formula, space group, system, functional, remark, result, observed
RbKMgH4, I4mm, P = 20 GPa, PBEsol+D3(BJ), -, theoretical smallest direct gap 4.048 eV, -
C26H26Br2N2S3, P-1, -, HISS+SOC, -, theoretical smallest direct gap 1.700 eV, -
CsRbTe2, Pmc21, -2% biaxial strain parallel to (001), DD-r²SCANH, -, theoretical smallest direct gap 2.345 eV, -
W2Se3Te, P3m1, +3% biaxial strain parallel to (0001), evGW0@r²SCAN, -, theoretical smallest direct gap 1.209 eV, -
Ba2CdAs2, Ibam, shear strain of +1.5% between the [001] and [010] directions, SCAN+rVV10, -, theoretical smallest direct gap 1.139 eV, -
CuNbO3, P21/c, +0.8% biaxial strain parallel to (100), mBEEF, -, theoretical smallest direct gap 0.870 eV, "unstrained CuNbO3 (C2/m): smallest direct gap = 2.09 eV (powder, diffuse reflectance)"
Cs3SO4H, P-43m, "ε = +2% along [111], all other strain components zero", DD-PBE0, -, theoretical smallest direct gap 5.828 eV, -
Na2Ca2SbBi, P4mm, -, HISS+SOC, -, theoretical smallest direct gap 1.287 eV, -
MgZnHg2SeTe3, Pmm2, -, HSE06, -, theoretical smallest direct gap 0.948 eV, -
Hg2Zn3Se2Te3, R3m, "(11-20) surface, 6.5 Å film", HISS, -, theoretical smallest direct gap 2.185 eV, -
Sn3Si2GeN8, Cm, P = 10 GPa, PBEsol, -, theoretical smallest direct gap 1.363 eV, -
Pb2Zn4SSe5, P3m1, -, HSE06, -, theoretical smallest direct gap 1.546 eV; hole mass (harmonic mean over directions) 1.226 m_e, -
GaAl4As3Sb2, I-4m2, "(100) surface, 6.2 Å thick film", r²SCAN, -, theoretical smallest direct gap 0.575 eV, -
KO2I, C2/c, -, HSEsol, -, theoretical smallest direct gap 2.430 eV; median energy of the optical transitions 8.392 eV, -
MgCdSe2, R3m, -, HSE06, -, theoretical smallest direct gap 2.208 eV, -
BaMgSe2, Cmcm, constrained to the BaMgS2 lattice, GW (G0W0 from PBEsol), -, theoretical smallest direct gap 2.876 eV, -
C6H11NO2, P-1, +0.5% [010] uniaxial strain, HSE06+D3(BJ), doubtful: a label or description may not fit the structure that was computed, theoretical smallest direct gap 6.611 eV; hole mass (harmonic mean over directions) 3.583 m_e, -
MgO, R3m, -, PBE0-1/3, -, theoretical smallest direct gap 6.740 eV, "MgO (rocksalt, Fm-3m): band gap = 7.5 eV (direct)"
calcium disulfide (CaS2), C2/c, -, GW (G0W0 from PBE), -, theoretical smallest direct gap 2.784 eV, -
BaCaAg4S4, C2/m, -, r²SCAN, -, theoretical smallest direct gap 1.126 eV, -
high-temperature tetragonal niobium oxyphosphate, -, +1.6% biaxial strain parallel to (100), HSE06, -, "theoretical smallest direct gap 5.212 eV; energy relative to the unstrained cell 3.958 meV/atom; mean in-plane stress, positive in tension 3.118 GPa", -
InAlB2N4, Pm, -0.75% [001] uniaxial strain, HSE06, -, theoretical smallest direct gap 3.569 eV, -
MgHgS2, Pmc21, -, HSE06, -, theoretical smallest direct gap 2.238 eV, -
ScClI2, C2/m, "isolated sheet, number of layers: 2", HSE06+D3, -, theoretical smallest direct gap 3.433 eV, -